How well do first-principles methods describe CaFe2P2 (I4/mmm)?

Lattice constant a: calculated: r2SCAN 3.797 Å; PBE 3.829 Å; PBEsol 3.793 Å | expt.: 3.855 Å (diffraction)
Lattice constant c: calculated: PBEsol 9.642 Å; PBE 9.925 Å; r2SCAN 9.95 Å | expt.: 9.985 Å
Volume: calculated: r2SCAN 16.03 Å³/atom; PBEsol 13.84 Å³/atom; MACE-MPA-0 (machine-learned potential) 14.78 Å³/atom; r2SCAN+rVV10 15.67 Å³/atom; PBE 14.55 Å³/atom; PET-MAD-S 1.6 (machine-learned potential) 14.34 Å³/atom; PET-OMat-S (machine-learned potential) 14.45 Å³/atom | expt.: 14.84 Å³/atom (diffraction)